Computed values

| Formula | Space group | Case | experiment | Theory | Remark | Result |
|---|---|---|---|---|---|---|
| tetragonal CrHoO₄ | I4₁22, tetragonal | - | - | r2SCAN+U | without LO-TO splitting | top optical phonon 902 cm-1 |
| Bi2Se3 | C2/m | - | - | r2SCAN+rVV10 | - | elastic constant (C46) 3.8 GPa |
| Mg3Nb6O11 | P-3m1 | +0.75% biaxial strain in the (10-10) plane | - | DFT-HSE06 | - | calculated smallest direct gap 1.698 eV; energy relative to the unstrained cell 1.356 meV/atom; mean in-plane stress, positive in tension 2.772 GPa |
| monoclinic SnPtSc₂ | P2₁/m, monoclinic | - | - | DFT-r2SCAN | - | bulk modulus 103 GPa |
| Cs2PbSe2O8 | R-3m | - | - | rVV10 | doubtful: it includes the strain energy of another functional's geometry | energy of formation -1.30 eV/atom |
| orthorhombic Zn₃Au₂Ca₃ | Cmcm, orthorhombic | - | - | DFT-r2SCAN | - | absorption of a small sphere in water (400 to 700 nm) 27 μm²/μm³; absorption of a small sphere in water (700 to 1350 nm) 4.4 μm²/μm³ |
| tetragonal SnHgAs₂ | I4̄2d, tetragonal | - | - | DFT-PBEsol | - | energy of formation 0.00 eV/atom |
| orthorhombic CoVAs | Pnma, orthorhombic | - | - | PBEsol+U | - | electronic permittivity 49.0; ionic permittivity 13.7; refractive index 7.00; birefringence 0.480; reflectance below the gap 0.563; electronic polarisability 8.81 Å³ per formula unit |
| Ge3AsP2 | C2/m | (20-1) surface | - | r2SCAN+rVV10 | - | surface ionization energy 5.34 eV |
| triclinic C₁₂H₂₂N₄ | P1̄, triclinic | - | - | DFT-HSE06 | - | calculated least direct gap 4.15 eV; calculated band gap with spin-orbit coupling 4.15 eV |
| trirutile MgTa₂O₆(100)/matlockite-type PbBrF(001) interface | - | - | - | r2SCAN+rVV10 | - | work of separation 0.29 J/m²; shortest distance across 2.35 Å; interface dipole 0.31 eV |
| triclinic SrZrP₂O₈ | P1̄, triclinic | zirconium-on-strontium antisite | - | DD-RSH-CAM | further charges may be stable | transition level above valence band (+2/+1) 5.31 eV; transition level below conduction band (+2/+1) 3.11 eV; transition level above valence band (+1/0) 7.20 eV |
| knebelite (FeMnSiO₄) | - | - | - | r2SCAN+U+rVV10 | - | energy of formation -2.35 eV/atom |
| rhombohedral HfSrS₃ | R3c, rhombohedral | - | - | DFT-r2SCAN | - | mean Bader basin volume (Sr) 19.7 Å³; mean Bader basin volume (Hf) 12.2 Å³; mean Bader basin volume (S) 29.1 Å³ |
| orthorhombic Si₂CN₄ | Aea2, orthorhombic | tantalum interstitial | - | r2SCAN with HSE06 band edges | further charges may be stable | transition level below conduction band (+4/+3) 5.77 eV; transition level above valence band (+3/+2) 0.48 eV; transition level below conduction band (+3/+2) 5.29 eV; transition level above valence band (+2/+1) 1.41 eV; transition level below conduction band (+2/+1) 4.37 eV |
| cubic NiNb₃ | Pm3̄n, cubic | in the Nb₃Pt lattice | - | DFT-HSE06 | - | density of states within about 0.2 eV of the Fermi level 0.593 states/eV per atom; largest spin moment on one atom 0.000 μB |
| ErPt2 | Fd-3m | - | formation enthalpy = -323.3 kJ/mol (powder, direct synthesis calorimetry) | vdW-DF3-opt2 | - | energy of formation -1.13 eV/atom |
| MgTa2N4 | Cmcm | holes | - | r2SCAN + spin-orbit coupling | The undoped crystal's own electrons and holes change the coefficient by 10 μV/K or more up to 10¹⁸ per cm³ at 900 K, and the second set's often at heavier doping and lower temperature too. Those values hang on the gap, and on giving electrons and holes the same relaxation time. r2SCAN usually makes a gap too narrow. HSE06 gives these bands a gap of 1.29 eV | highest power factor over relaxation time (with a coefficient of at least 100 microvolt per K, 300 K) 2.5 ×10¹⁰ W/(m K² s) |
| silicon boron yttrium oxynitride glass (B/(Si+B+Y) = 0.24, Y/(Si+B+Y) = 0.24, N/(N+O) = 0.2) | - | - | - | r2SCAN+rVV10 | a learned potential made the glass | density 3.215 g/cm³; Young's modulus 91.4 GPa; mean coordination of the cations 4.34; mean bond length 1.854 Å; formation energy -2.68 eV/atom |
| monoclinic BiCa₄Sr₁₂As₃Te₁₀ | Pm, monoclinic | neutral vacancy on the tellurium sublattice, Te-rich chemical potentials | - | r2SCAN+rVV10 | - | defect formation energy 4.64 eV |
| monoclinic Ta₂O₅ | C2/m, monoclinic | - | - | DFT-r2SCAN | - | field gradient Vzz (Ta) -38.3 ×10²¹ V/m²; field gradient's asymmetry (Ta) 0.11; quadrupole coupling size (Ta) 2937 MHz; highest NQR line (Ta) 628 MHz |
| NaCl-type SnAs | - | - | - | r2SCAN+rVV10 | - | volume 23.4 Å³/atom |
| Ba3ScTe5 | P63/mcm | electrons | - | r2SCAN + spin-orbit coupling | The undoped crystal's own electrons and holes change the coefficient by 10 μV/K or more up to 10²¹ per cm³ at 300 K, up to 10²¹ at 600 K and up to 10²¹ at 900 K, and the second set's often at heavier doping and lower temperature too. Those values, of which some even have their sign reversed, hang on the overlap, and on giving electrons and holes the same relaxation time. r2SCAN can close a real gap. HSE06 gives these bands no gap | Seebeck coefficient at 600 K (doping 1e+18 per cm³) 0 μV/K; Seebeck coefficient at 600 K (doping 1e+19 per cm³) 0 μV/K; Seebeck coefficient at 600 K (doping 1e+20 per cm³) 1 μV/K; Seebeck coefficient at 600 K (doping 1e+21 per cm³) 24 μV/K |
| tetragonal PbRhAcO | P4/nmm, tetragonal | - | - | DFT-r2SCAN | - | nearest neighbours (Ac–O) 2.49 Å; nearest neighbours (Rh–Pb) 2.66 Å |
| monoclinic Y₂CeK₃Se₆ | C2/m, monoclinic | - | - | r2SCAN+rVV10 | - | bulk over shear modulus 1.57; longitudinal sound speed 4.17 km/s; transverse sound speed 2.45 km/s; mean sound speed 2.71 km/s; Debye temperature 262 K; minimum lattice thermal conductivity 0.53 W/(m K) |
| C15 Pt₂Yb | - | - | - | DFT-r2SCAN | - | permittivity at 633 nm (ε1) -2.9; permittivity at 633 nm (ε2) 16 |
| α-MoCs₂O₄ | - | - | density = 4.38 g/cm³ (orthorhombic, 298 K) | DFT-r2SCAN | - | energy above hull 0.0 meV/atom; cohesive energy 4.91 eV/atom; density 4.35 g/cm³ |
| MnPd2Si | Cmcm | - | - | MACE-MPA-0 (machine-learned potential) | doubtful: it relaxed to a cell whose proportions differ from the given one's by over 8% | bulk modulus 125 GPa |
| orthorhombic CuYBaSe₃ | Cmcm, orthorhombic | - | - | r2SCAN + spin-orbit coupling | The undoped crystal's own electrons and holes change the coefficient by 10 μV/K or more up to 10¹⁸ per cm³ at 900 K, and the second set's often at heavier doping and lower temperature too. Those values hang on the gap, and on giving electrons and holes the same relaxation time. r2SCAN usually makes a gap too narrow. HSE06 gives these bands a gap of 1.68 eV | undoped Seebeck coefficient (a, 600 K) -313 μV/K; undoped Seebeck coefficient (a, 900 K) -308 μV/K; undoped Seebeck coefficient (b, 600 K) -362 μV/K; undoped Seebeck coefficient (b, 900 K) -316 μV/K |
| tetragonal Ga₂Au₂Ca | I4/mmm, tetragonal | - | - | DFT-r2SCAN | - | width of hyperbolic range 0.00 eV; mean interband ε2 from 800 to 2500 nm 30 |
| cubic CuTlFr₂Br₆ | Fm3̄m, cubic | - | - | r2SCAN+rVV10 | - | unscreened plasma energy of free electrons 1.60 eV; lowest plasmon 1.95 eV; width of clear window above plasmon 2.14 eV; sunlight absorbed by an opaque piece 73 %; daylight through a 10 nm film 92 %; mean interband ε2 from 800 to 2500 nm 8.9 |
| cubic IrBaP | P2₁3, cubic | - | - | DFT-r2SCAN | - | plasma energy 2.4 eV; root mean square Fermi speed 0.42 ×10⁶ m/s; states of both spins at Fermi level 0.28 per eV per atom; electron phonon coupling lambda 0.30; transport electron phonon coupling 0.29; phonon energy below which half of the transport coupling lies 16 meV |